Computed values

tetragonal HfZrN2 (space group #123) / DFT-PBEsol / G-modulus 165 GPa / Young's modulus E 414 GPa
tetragonal Ti2Mn2IrPtAl2 (space group #115) / DFT (r2SCAN) / elastic stiffness constant C11 340 GPa / elastic stiffness constant C12 76.8 GPa / elastic stiffness constant C13 132 GPa / elastic stiffness constant C33 249 GPa / elastic stiffness constant C44 130 GPa / elastic stiffness constant C66 52.7 GPa
LuAgW2O8 (space group C2/m) / DFT (r2SCAN) / E_above_hull 0.0 meV atom⁻¹ / atomization energy per atom 6.27 eV per atom / ρ_calc 8.70 g/cc / formation energy per atom including spin-orbit coupling -2.437 eV per atom
Ba4In2Te2Se5 (space group P4/mbm), at 300 K / r2SCAN+rVV10 / cutoff frequency for 50% of the phonon heat transport in 100 nm grains 34 1/cm / cutoff frequency for 90% of the phonon heat transport in 100 nm grains 81 1/cm
monoclinic Sb6O13 (space group #11), recoil-free γ-ray resonance absorption by antimony-121 / DFT (r2SCAN) / mean isomer shift δ with respect to InSb 2.49 mm/s
orthorhombic Pb2HfS4 (space group #55) / DD-RSH-CAM / theoretical VBM–CBM gap 2.01 eV
Li2MnHf2Se6 (space group C2/m) / DFT (r2SCAN) / mean atoms-in-molecules (AIM) charge on Li 0.91 e / mean atoms-in-molecules (AIM) charge on Mn 1.20 e / mean atoms-in-molecules (AIM) charge on Hf 2.13 e / mean atoms-in-molecules (AIM) charge on Se -1.21 e
monoclinic Sr2TiO(PO4)2 (space group #9), H in an interstitial position (H_{i}), growth conditions giving the lowest defect formation energy / r2SCAN with HSE06 band edges (remark: further charges may be stable) / formation energy with the Fermi level at midgap -0.50 eV
YAl3 (space group R-3m) / DFT (r2SCAN) / electronic density of states near the Fermi level (within about 0.4 eV) 0.296 states/eV per atom / arithmetic mean of the Voigt and Reuss shear moduli 70.50 GPa / Hill-averaged Young's modulus 164.7 GPa / c11 177.1 GPa / c12 35.32 GPa / c13 34.84 GPa
pyrochlore Gd2Mn2O7, recoil-free γ-ray resonance absorption by gadolinium-155 / DFT (r2SCAN) / gadolinium isomer shift δ_IS (rel. to source in SmPd3 matrix) 0.52 mm/s / Gd quadrupole coupling constant -11.85 mm/s / EFG tensor eigenvalue V_zz for Gd -26.9 ×10²¹ V/m² / EFG asymmetry (Gd) 0.00
monoclinic SiC (space group #12) / GFN1-xTB (tight binding) (remark: without LO-TO splitting) / highest-frequency Γ mode without LO–TO splitting 872 1/cm [lab value: SiC (3-layer polytype, F-43m): highest zone-centre phonon 795 cm⁻¹ (Raman)]
alpha-SnWO4, O 1s XPS peak / hybrid DFT (HSE06) / core-level-to-VBM binding energy difference 528.35 eV